compound, source, cell volume V [Å³]
"Cr23C6 (complex fcc, D8_4 type, Fm-3m, Z = 4)", measured, 1210
"Pu5Os3 (I4/mcm, 32 atoms per cell, diffraction)", measured, 671
"Fe (δ (bcc), Im-3m, 2 atoms per cell, high-temperature phase)", measured, 25
"KYb3F10 (P63mc, Z = 4, diffraction)", measured, 744
"BH10C3NF4 (P21/m, 38 atoms per cell, 100 K, diffraction)", measured, 335
"Mn2VO4 (spinel, Fd-3m, 56 atoms per cell, cation distribution parameter 0.2)", measured, 630
"C13H13BrN2O (P-1, 60 atoms per cell, 173 K, diffraction)", measured, 614
"Rb3Bi (BiF3 type, Fm-3m, Z = 4, high-temperature phase, above 503 K)", measured, 724
"CaMn3O6 (P21/c, 80 atoms per cell, diffraction)", measured, 868
"Sr2CoOsO6 (double perovskite, I4/m, 20 atoms per cell)", measured, 245
"H4CN2O2 (P212121, Z = 4, 100 K, diffraction)", measured, 294
"Ca2SiO4 (I4/mmm, 14 atoms per cell, powder)", measured, 148
"HoCo12B6 (SrNi12B6 type, R-3m, hexagonal axes, 57 atoms per cell, 78 K)", measured, 568
"B13O2 (R-3m, hexagonal axes, 45 atoms per cell)", measured, 307
"Bi3ClO4 (C2/c, Z = 4, 293 K, diffraction)", measured, 597
"Ti6Ni16Ge7 (Mg6Cu16Si7 type, Fm-3m, 116 atoms per cell)", measured, 1510
"Fe4N (γ', Pm-3m, Z = 1, precipitates in nitrided R18 steel surface, X-ray diffraction)", measured, 54
"BeO (P63mc, Z = 2, room temperature or extrapolated to static limit)", measured, 27
"Ba3Ta2NiO9 (P-3m1, Z = 1, diffraction)", measured, 203
"LiH2N (I-4, Z = 8, diffraction)", measured, 261
"NaC4O2N7H6 (P21/c, Z = 4, 163 K, diffraction)", measured, 787
"AlP (F-43m, Z = 4, single crystal, grown from gallium solution, X-ray diffraction)", measured, 163
"RhGa (B2, Pm-3m, 2 atoms per cell)", measured, 27
"ZrO2 (cubic, Fm-3m, 12 atoms per cell, 298 K, in oxidized Zr(Cr0.4Fe0.6)2 powder, XRD Rietveld)", measured, 133